r2SCAN predicts that the (12-30) surface of Sr3V2O3S4 (P6_3) (terminated by Sr (out of Sr2O) over O, S, O (out of OS), S (out of OS), VS, SrO (out of Sr2O) and S) has an E_vac − E_F of 3.3 eV.
r2SCAN predicts that MgSiO3 (magnesium metasilicate) (Pbcn) (evaluated at temperature T = 600 K) has a median speed of heat-carrying phonons along the highest-κ direction of 3.4 km s⁻¹ and a median phonon scattering time for heat-carrying modes in the direction of best heat conduction of 0.88 ps.
r2SCAN+rVV10 with HSE06 band edges predicts that Fm-3m PbS(100) on P-3m1 Ba5Ta4O15(0001) has a valence band offset of PbS with respect to Ba5Ta4O15 of 2.84 eV.
r2SCAN predicts that Mg2Pt9Ag (P4/mmm) has a formation energy of -0.4 eV per atom.
r2SCAN gives SrIr2O6 (P-31m) a shear modulus μ of 41.0 GPa, a Young's modulus of elasticity of 109 GPa, a Poisson's ratio ν of 0.33, a theoretical density of 7.46 g/cc, a modulus of hydrostatic compression of 94.0 GPa and a universal elastic anisotropy index of 0.87.
r2SCAN+rVV10 gives C3H4ON2S (P-1) an absolute value of eQV_zz/h at the sulfur nucleus of 33.8 MHz and a highest NQR transition frequency for S of 18.2 MHz.
HSE06 predicts that Eu2Zn4Si3Ge (Amm2) has a DOS within ~0.4 eV of E_F of 0.176 states/eV per atom, a degree of spin polarisation around E_F of 19.80 % and a highest spin moment of any atom of 6.968 μ_B.
r2SCAN+rVV10 predicts that InGa2AlSe6 (C2/c) has a hole effective mass m_h* at 6° from the (100) normal of 0.24 m_0, a hole effective mass along b of 2.6 m_0 and an effective mass of holes at 6° to the c-axis of 4.7 m_0.
r2SCAN predicts that ZrRh6Ga5 (Cmmm) has a 4p orbital population per Ga atom (occupied states) of 2.1 and an E_F-referenced center of mass of the occupied Ga 4p partial DOS of -4.48 eV.
a Pourbaix diagram (r2SCAN+U, with tabulated energies of ions and oxides) predicts that Mg3VO4 (Pm-3m) (pH: 7) has a Pourbaix decomposition energy at pH 7 and 0 V of 0.40 eV per atom, a proportion of atoms other than O and H forming aqueous or gaseous species at 0 V and pH 7 of 75 % and a Pilling–Bedworth ratio for the O-containing solids formed at pH 7 and 0 V of 0.3.
HISS predicts that Se at the N position (SeN) (site 1 of 2) in Al5N4As (Cm) (sublattice concentration 1/12) has a DOS within ~0.4 eV of E_F of 0.070 states/eV per atom.
HSE03+SOC gives Y2Ag2MgGa2 (P1) (P1 configuration) a calculated band-gap energy of 0.0 eV.
HSE06 predicts that perovskite SrVO3 has a calculated band-gap energy of 0.2 eV.
r2SCAN gives MnRhIrAl (F-43m) an average volume per atom of 14 Å3/atom.
r2SCAN+U gives EuCmZrVO6 (Cm) a calculated band-gap energy of 0.0 eV.
r2SCAN+rVV10 gives NaLiPaI6 (P-31c) an average QTAIM atomic volume of Na of 10.3 Å3, an average QTAIM atomic volume of Li of 4.2 Å3, an average QTAIM atomic volume of Pa of 22.4 Å3 and an average QTAIM atomic volume of I of 51.4 Å3.
r2SCAN+SOC gives P at the S position (PS) (site 1 of 6) in Cd7HgS6Te2 (P3m1) (sublattice concentration 1/18) (remark: doubtful: it includes the strain energy of another functional's geometry) a substitutional energy of 2.2 eV.
r2SCAN gives Zr2Rh5Ir (Pbam) a Zr 4d partial density of states at the Fermi level per eV per Zr atom of 0.60, a Rh 4d partial density of states at the Fermi level per eV per Rh atom of 0.62 and an Ir 5d partial density of states at the Fermi level per eV per Ir atom of 0.71.
HSE06 gives Mg3HgCl8 (R-3m) a calculated band-gap energy of 3.8 eV.
r2SCAN predicts that Cu2GeSeS2 (Imm2) has a shear modulus μ of 34.0 GPa, a Young's modulus of elasticity of 88.7 GPa, a Poisson's ratio ν of 0.31, a theoretical density of 4.91 g/cc, a modulus of hydrostatic compression of 76.5 GPa and a universal elastic anisotropy index of 0.77.
rVV10 gives a two-dimensional crystal of MnTa2F12 (P-1) (2-layer-thick film) a cleavage energy of 0.3 J m-2.
r2SCAN shifted to the HSE06 gap gives Rb3Co2H9 (P63/mmc) an ordinary refractive index at 589 nm of 1.66 and a refractive index along the c axis at 589 nm of 1.77.
r2SCAN predicts that Hg4SSeTe2 (C2/m) has a theoretical density of 9.547 g/cc, a mean NN distance of 2.873 Å, an a of 13.91 Å, a unit-cell parameter b of 4.137 Å, a lattice parameter c of 7.171 Å and an interaxial angle β in the conventional cell of 99.85 degrees.
r2SCAN gives Zr3Mn3Ge2Si (P-62m) a lightness (L*) of 77, an a* of -2, a yellowness (b*) of 8 and a C* value in CIELAB color space of 8.
r2SCAN predicts that RuAl3 (Cmcm) has a real part of the dielectric function at 633 nm of 5.5 and an imaginary part of the dielectric constant at a wavelength of 633 nm of 14.
MACE-MPA-0 (machine-learned potential) predicts that SrTiF6 (R-3m) has a single-crystal elastic constant C11 of 56.24 GPa, a single-crystal elastic constant C12 of 71.49 GPa, a single-crystal elastic constant C13 of 32.93 GPa, a single-crystal elastic constant C33 of 85.15 GPa and a single-crystal elastic constant C44 of 12.81 GPa.
r2SCAN+rVV10 predicts that PbThTe3 (P21/m) has an effective mass of holes at 6° to the c-axis of 0.49 m_0, a hole effective mass along b of 0.82 m_0 and a hole effective mass m_h* at 6° from the (100) normal of 0.97 m_0.
r2SCAN gives La2PtO4 (Cmce) a V_zz(La) of 10.3 ×10²¹ V/m², an EFG asymmetry parameter η at the La site of 0.03, an absolute value of eQV_zz/h at the lanthanum nucleus of 51.1 MHz and a highest NQR transition frequency for La of 10.9 MHz.
r2SCAN gives Ba3CuSi2 (Pnma) a DOS(E_F) of 0.57 per eV per atom.
r2SCAN gives zircon-type holmium(III) phosphate a B/G of 2.26, a longitudinal elastic wave velocity (v_l) of 6.44 km s⁻¹, a shear wave velocity of 3.40 km s⁻¹, a mean acoustic wave velocity of 3.80 km s⁻¹, a Debye characteristic temperature of 497 K and a minimum lattice thermal conductivity κ_min of 1.4 W/(m K).
GFN1-xTB (tight binding) gives 2H-tungsten(IV) selenide (P6_3/mmc) ([0001] axis strained uniaxially by -1%) an energy relative to the unstrained structure of 0.474 meV atom⁻¹ and a σ_uniaxial (tensile > 0) of -0.841 GPa.
r2SCAN predicts that Ce3In (Pm-3m) has an ε_2 at 0.5 eV excluding the intraband (Drude) term of 65, an ε_2 at 0.75 eV excluding the intraband (Drude) term of 60, an ε_2 at 1 eV excluding the intraband (Drude) term of 64, an ε_2 at 1.25 eV excluding the intraband (Drude) term of 45, an ε_2 at 1.5 eV excluding the intraband (Drude) term of 33 and an ε_2 at 2 eV excluding the intraband (Drude) term of 25.